Computed values

Compound	Symmetry	System	Functional	Remark	Result	expt.
PbNb$_{2}$O$_{6}$	Pbcn	-	PBEsol, harmonic, at constant volume	-	PBEsol harmonic phonon heat capacity C$_{V}$ at 298 K 176.4 J/(mol K)	-
Ca$_{3}$Cd$_{2}$Tl	Cmmm	-	r²SCAN	-	E$_{hull}$ 3 meV per atom; atomization energy per atom 2.18 eV/atom; DOS at E$_{F}$ 0.53 per eV per atom; band value of the electronic specific heat coefficient 7.56 mJ/(mol K²); D$_{calc}$ 5.42 g/cc; E$_{form}$ (SOC) -0.453 eV/atom	-
Hf2C	P-3m1	-	r²SCAN	-	E$_{hull}$ 47 meV per atom; atomization energy per atom 7.51 eV/atom; DOS at E$_{F}$ 0.57 per eV per atom; band value of the electronic specific heat coefficient 4.05 mJ/(mol K²); D$_{calc}$ 12.41 g/cc; E$_{form}$ (SOC) -0.731 eV/atom	-
amorphous Sn57Si29W14 oxide	-	-	r²SCAN+rVV10	a learned potential made the glass	lattice vibrational entropy at room temperature 2.26 k_B per atom; ZPVE 79.7 meV per atom	-
ordered Si$_{0.5}$Ge$_{0.5}$	P$\bar{3}$m1	-	GGA-PBEsol	-	298.15 K entropy 25.96 J/(mol K)	-
Ti$_{2}$NiSi$_{2}$	C2/m	-	r²SCAN, harmonic	-	harmonic vibrational entropy at 298 K from r2SCAN 114.0 J/(mol K); maximum Γ-point phonon frequency ω$_{max}$ (r²SCAN, no non-analytic term correction) 465 1/cm; largest-magnitude imaginary frequency in the r2SCAN phonon spectrum (shown as negative, 0 if none) 0 1/cm; r2SCAN wavenumber of the lowest Γ-point optical phonon (negative when imaginary) 116 1/cm; avg. phonon freq. (DFT, r2SCAN) 268 1/cm; r2SCAN-calculated energy of zero-point motion 49.8 meV per atom	-
Pd12In3Al	P4/mmm	-	r²SCAN	-	E$_{hull}$ 36 meV per atom; atomization energy per atom 4.25 eV/atom; DOS at E$_{F}$ 0.71 per eV per atom; band value of the electronic specific heat coefficient 26.7 mJ/(mol K²); D$_{calc}$ 10.95 g/cc	-
CaHoCd4	P6/mmm	-	r²SCAN, harmonic, at constant volume	-	constant-volume heat capacity at 298 K (r2SCAN, harmonic approximation) 146.4 J/(mol K)	-
Ni$_{5}$SnSi	P4/mmm	-	r²SCAN	-	E$_{hull}$ 54 meV per atom; atomization energy per atom 4.73 eV/atom; DOS at E$_{F}$ 0.18 per eV per atom; band value of the electronic specific heat coefficient 2.94 mJ/(mol K²); D$_{calc}$ 8.46 g/cc; E$_{form}$ (SOC) -0.271 eV/atom	-
terbium ruthenium phosphide TbRu₂P₂	No. 139	(1 0 0) slab, 4.0 Å slab	PBEsol+DMFT	-	Sommerfeld constant 8.900 mJ/(mol K²)	-
La$_{5}$Se$_{4}$I	R$\bar{3}$m	-	r²SCAN, harmonic, at constant volume	-	constant-volume heat capacity at 298 K (r2SCAN, harmonic approximation) 242 J/(mol K)	-
LaAu3Al3	Pmmn	-	r²SCAN	-	E$_{hull}$ 6 meV per atom; atomization energy per atom 4.29 eV/atom; DOS at E$_{F}$ 0.44 per eV per atom; band value of the electronic specific heat coefficient 7.28 mJ/(mol K²); D$_{calc}$ 9.88 g/cc; E$_{form}$ (SOC) -0.755 eV/atom	-
(100)-oriented YNi$_{2}$Sb$_{2}$ surface	P4/nmm	4.4 Å thick film	PBEsol+DMFT	-	Sommerfeld constant 6.315 mJ/(mol K²)	-
Ba$_{3}$Zn$_{4}$Ga$_{2}$	C2/m	-	r²SCAN	-	E$_{hull}$ 52 meV per atom; atomization energy per atom 2.27 eV/atom; DOS at E$_{F}$ 0.77 per eV per atom; band value of the electronic specific heat coefficient 16.29 mJ/(mol K²); D$_{calc}$ 5.45 g/cc	-
MnP-type NiSi	-	-	PBEsol+DMFT	-	Sommerfeld constant 1.188 mJ/(mol K²)	Sommerfeld coefficient = 1.73 mJ/(mol K²)
La2Co2Ge	R-3m	-	PBEsol+DMFT	-	Sommerfeld constant 12.030 mJ/(mol K²)	-
(110)-oriented IrCo$_{2}$Al surface	P4/mmm	7.4 Å thick film	PBEsol+DMFT	-	Sommerfeld constant 27.700 mJ/(mol K²)	-
LaCu$_{2}$Al$_{9}$	I4$_{1}$/amd	-	r²SCAN	-	E$_{hull}$ 49 meV per atom; atomization energy per atom 3.90 eV/atom; DOS at E$_{F}$ 0.44 per eV per atom; band value of the electronic specific heat coefficient 12.4 mJ/(mol K²); D$_{calc}$ 4.19 g/cc	-
Ti$_{2}$CuZn$_{6}$	Cmmm	-	r²SCAN	-	E$_{hull}$ 99 meV per atom; atomization energy per atom 2.59 eV/atom; DOS at E$_{F}$ 0.48 per eV per atom; band value of the electronic specific heat coefficient 10.26 mJ/(mol K²); D$_{calc}$ 6.97 g/cc	-
Sc$_{4}$RuBi	C2/c	-	r²SCAN	-	E$_{hull}$ 58 meV per atom; atomization energy per atom 4.64 eV/atom; DOS at E$_{F}$ 0.75 per eV per atom; band value of the electronic specific heat coefficient 10.62 mJ/(mol K²); D$_{calc}$ 5.73 g/cc; E$_{form}$ (SOC) -0.510 eV/atom	-
CdGaAsS	R3m	-	GGA-PBEsol	-	wavenumber of the lowest-lying optical phonon at the Brillouin zone centre (negative if imaginary) 49.25 1/cm; directionally averaged linear coefficient of thermal expansion (CTE) at room temperature 5.967 ppm/K; in-plane (⊥ c) coefficient of linear thermal expansion at room temperature 5.961 ppm/K; c-axis coefficient of thermal expansion (CTE) at room temperature 5.979 ppm/K; average Grüneisen parameter at room temperature 0.713; isobaric heat capacity C$_{p}$ at room temperature 93.08 J/(mol K)	-
SbBO$_{3}$	Cc	-	r²SCAN+rVV10	-	heat capacity at 50 K and constant volume 21.0 J/(mol K); heat capacity at 100 K and constant volume 41.0 J/(mol K); heat capacity at 200 K and constant volume 66.0 J/(mol K); heat capacity at 298 K and constant volume 82.0 J/(mol K); heat capacity at 600 K and constant volume 106.5 J/(mol K); heat capacity at 1000 K and constant volume 117.0 J/(mol K)	-
HfTi$_{3}$Cr$_{2}$Ir$_{2}$	I4mm	-	PBEsol+DMFT	-	Sommerfeld constant 15.640 mJ/(mol K²)	-
Ba3Mn2O8	R-3m	-	r²SCAN+U	-	heat capacity at 50 K and constant volume 74 J/(mol K); heat capacity at 100 K and constant volume 148 J/(mol K); heat capacity at 200 K and constant volume 221 J/(mol K); heat capacity at 298 K and constant volume 257 J/(mol K); heat capacity at 600 K and constant volume 302 J/(mol K); heat capacity at 1000 K and constant volume 316 J/(mol K)	-
TaZrN	P4/nmm	-	PET-OMAD-S (machine-learned potential)	-	wavenumber of the lowest-lying optical phonon at the Brillouin zone centre (negative if imaginary) 66.39 1/cm; directionally averaged linear coefficient of thermal expansion (CTE) at room temperature 3.214 ppm/K; average Grüneisen parameter at room temperature 0.583; isobaric heat capacity C$_{p}$ at room temperature 62.88 J/(mol K); 298.15 K entropy 86.07 J/(mol K)	-
ZrFe6Ge4	R-3m	-	r²SCAN	-	E$_{hull}$ 4 meV per atom; atomization energy per atom 4.69 eV/atom; DOS at E$_{F}$ 0.35 per eV per atom; band value of the electronic specific heat coefficient 9.0 mJ/(mol K²); D$_{calc}$ 7.92 g/cc	-
Ni$_{9}$In$_{2}$GaN$_{3}$	P$\bar{3}$m1	-	PBEsol+DMFT	-	Sommerfeld constant 14.70 mJ/(mol K²)	-
hexagonal OsB	-	-	r²SCAN, quasi-harmonic to first order, at constant pressure, with the electrons' part, if any	-	r2SCAN isobaric heat capacity at room temperature 37.2 J/(mol K)	-
Ti2AuAl	I4/mmm	-	PBEsol+DMFT	-	Sommerfeld constant 19.824 mJ/(mol K²)	-
VPd$_{5}$	Cmmm	biaxially strained by -2.4% in the (100) plane, cell otherwise fixed	PBEsol+DMFT	-	Sommerfeld constant 27.474 mJ/(mol K²)	-
Mo$_{2}$VSe$_{5}$Te	Cm	-	PBEsol+DMFT	-	Sommerfeld constant 20.970 mJ/(mol K²)	-
Ca$_{2}$Ni$_{4}$AlGe$_{3}$	P$\bar{4}$m2	-	r²SCAN	-	E$_{hull}$ 50 meV per atom; atomization energy per atom 4.34 eV/atom; DOS at E$_{F}$ 0.61 per eV per atom; band value of the electronic specific heat coefficient 14.4 mJ/(mol K²); D$_{calc}$ 5.77 g/cc	-